Measurements on HgI (I4/mmm) find a band gap of 2.37 eV (at 300 K, by optical absorption, on a single crystal). GW (G0W0 from r2SCAN) predicts that tetragonal mercurous iodide [I4/mmm, no. 139] (biaxial ε∥ = -2%, (001) plane) has a calculated band gap Eg of 2.71 eV.